formula	symmetry	case	method	volume [Å³ per atom]	experiment
Lu2B4O12C2	P-1	-	r²SCAN	11.8	-
Cr3S4	I41/amd	-	r²SCAN	18.2	Cr3S4 (C2/m): volume = 15.71 Å³/atom (diffraction)
Ni3CoCrB5	Amm2	-	r²SCAN	7.9	-
TiN	P63/mmc	-	r²SCAN	9.6	TiN (Fm-3m): volume = 9.51 Å³/atom (diffraction)
BaPbTiSnO6	P42/mmc	-0.8% uniaxial strain along [001]	CHGNet 0.3.0 (machine-learned potential)	13.5	-
ZnMnMgN3	Cc	(100) biaxial strain, ε = +2.4%	PET-OMat-S (machine-learned potential)	12.1	-
L12 Ni3Si	-	-	GGA-PBEsol	10.4	-
MgGeN2	P3m1	(0001) biaxial strain, ε = +3%	PBE+D3	12.8	-
Cu3Ni4Y12	Immm	-	r²SCAN	23.9	-
zinc-blende GaP	F-43m	at 8 GPa	GGA-PBE	19.3	GaP (F-43m) at ambient pressure: volume = 20.24 Å³/atom (diffraction)
UAu2Cd2	I4/mmm	-	GGA-PBE	22.9	-
Na2SnAs2	I-42d	-	r²SCAN+rVV10	26.5	-
K	Im-3m	2 GPa	GGA-PBEsol	52.4	K (Im-3m) at ambient pressure: volume = 72.23 Å³/atom (78 K, diffraction)
Tl2Pt	I4/mcm	-	r²SCAN	22.6	volume = 21.58 Å³/atom (diffraction)
beta-Ta2H	C222	-	r²SCAN	12.9	-
LiTiP2Se6	C2	-	r²SCAN+rVV10	23.4	-
CuPN2	I-42d	-	r²SCAN	9.6	-
antifluorite Li2O	-	-	SCAN	8.2	volume = 8.18 Å³/atom (diffraction)
VN2Br2	Immm	-	HSE06+D3	21.5	-
Fe2CeB6	Immm	-	GGA-PBE	8.9	-
Cs2BrClF2	R-3m	-	r²SCAN	35.0	-
BaCu2O4	I41/a	-	r²SCAN	13.3	-
VW8P	Imm2	no spin	r²SCAN	15.4	-
antifluorite Mg2Ge	Fm-3m	-	PET-OMAD-S (machine-learned potential)	21.4	-